Calculated properties

1. LiYSe₂ in No. 166, temperature: 300: PET-OMAD, anharmonic (SCPH), at 300 K (on a structure that the potential relaxed and DFT didn't) volume at 300 K by SCPH in a learned potential 22.73 Å³ per atom, vibrational entropy at 300 K by SCPH in a learned potential 140.4 J/(mol K)
2. CdGa₂O₄ in No. 227, temperature: 300: PET-OMAD, anharmonic (SCPH), at 300 K, on a structure that the potential relaxed and DFT didn't volume at 300 K by SCPH in a learned potential 11.60 Å³ per atom, vibrational entropy at 300 K by SCPH in a learned potential 140.0 J/(mol K)
3. SrAlSiH in No. 156, temperature: 300: PET-OMAD, anharmonic (SCPH), at 300 K, on a structure that the potential relaxed and DFT didn't volume at 300 K by SCPH in a learned potential 18.73 Å³ per atom, vibrational entropy at 300 K by SCPH in a learned potential 91.6 J/(mol K)
4. LaTh₄Ni₄ in No. 71, temperature: 300: PET-OMat, anharmonic (SCPH), at 300 K, on a structure that the potential relaxed and DFT didn't volume at 300 K by SCPH in a learned potential 23.70 Å³ per atom, vibrational entropy at 300 K by SCPH in a learned potential 433.8 J/(mol K)
5. LaZn₂Ga₂ in No. 139, temperature: 300: PET-MAD, anharmonic (SCPH), at 300 K, on a structure that the potential relaxed and DFT didn't volume at 300 K by SCPH in a learned potential 19.58 Å³ per atom, vibrational entropy at 300 K by SCPH in a learned potential 200.0 J/(mol K)
6. Cs₂ThI₆ in No. 225, temperature: 300: PET-OMat, anharmonic (SCPH), at 300 K (on a structure that the potential relaxed and DFT didn't) volume at 300 K by SCPH in a learned potential 56.60 Å³ per atom, vibrational entropy at 300 K by SCPH in a learned potential 582.3 J/(mol K)
7. CaZnPCl in No. 186, temperature: 300: PET-MAD, anharmonic (SCPH), at 300 K, on a structure that the potential relaxed and DFT didn't volume at 300 K by SCPH in a learned potential 22.82 Å³ per atom, vibrational entropy at 300 K by SCPH in a learned potential 124.4 J/(mol K)
8. RbBeSb in No. 194, temperature: 300: PET-MAD, anharmonic (SCPH), at 300 K, on a structure that the potential relaxed and DFT didn't volume at 300 K by SCPH in a learned potential 30.27 Å³ per atom, vibrational entropy at 300 K by SCPH in a learned potential 110.4 J/(mol K)
9. BaPdS2 in Cmcm, temperature: 300: PET-OMAD, anharmonic (SCPH), at 300 K, on a structure that the potential relaxed and DFT didn't volume at 300 K by SCPH in a learned potential 25.19 Å³ per atom, vibrational entropy at 300 K by SCPH in a learned potential 142.4 J/(mol K)
10. CsKPt₃Se₄ in No. 42, temperature: 300: PET-OMAD, anharmonic (SCPH), at 300 K, on a structure that the potential relaxed and DFT didn't volume at 300 K by SCPH in a learned potential 27.93 Å³ per atom, vibrational entropy at 300 K by SCPH in a learned potential 390.6 J/(mol K)
11. CsN3 in I4/mcm, temperature: 300: PET-OMAD, anharmonic (SCPH), at 300 K (on a structure that the potential relaxed and DFT didn't) volume at 300 K by SCPH in a learned potential 21.83 Å³ per atom, vibrational entropy at 300 K by SCPH in a learned potential 127.6 J/(mol K) [experiment: CsN3 (tetragonal, I4/mcm): standard entropy 134 J/(mol K)]
12. HgNiF₆ in No. 148, temperature: 300: PET-OMat, anharmonic (SCPH), at 300 K (on a structure that the potential relaxed and DFT didn't) volume at 300 K by SCPH in a learned potential 13.92 Å³ per atom, vibrational entropy at 300 K by SCPH in a learned potential 216.8 J/(mol K)
13. RbCdScTe3 in Cmcm, temperature: 300: PET-OMAD, anharmonic (SCPH), at 300 K, on a structure that the potential relaxed and DFT didn't volume at 300 K by SCPH in a learned potential 33.48 Å³ per atom, vibrational entropy at 300 K by SCPH in a learned potential 283.2 J/(mol K)
14. LiCd4P3 in I-4m2, temperature: 300: PET-OMAD, anharmonic (SCPH), at 300 K (on a structure that the potential relaxed and DFT didn't) volume at 300 K by SCPH in a learned potential 22.37 Å³ per atom, vibrational entropy at 300 K by SCPH in a learned potential 306.4 J/(mol K)
15. CsF in No. 225, temperature: 300: PET-MAD, anharmonic (SCPH), at 300 K (on a structure that the potential relaxed and DFT didn't) volume at 300 K by SCPH in a learned potential 28.05 Å³ per atom, vibrational entropy at 300 K by SCPH in a learned potential 91.2 J/(mol K) [experiment: volume 27.11 Å³/atom (diffraction), standard entropy 93 J/(mol K) (298 K)]
16. AgAuO₂ in No. 14, temperature: 300: PET-MAD, anharmonic (SCPH), at 300 K, on a structure that the potential relaxed and DFT didn't volume at 300 K by SCPH in a learned potential 14.58 Å³ per atom, vibrational entropy at 300 K by SCPH in a learned potential 118.0 J/(mol K)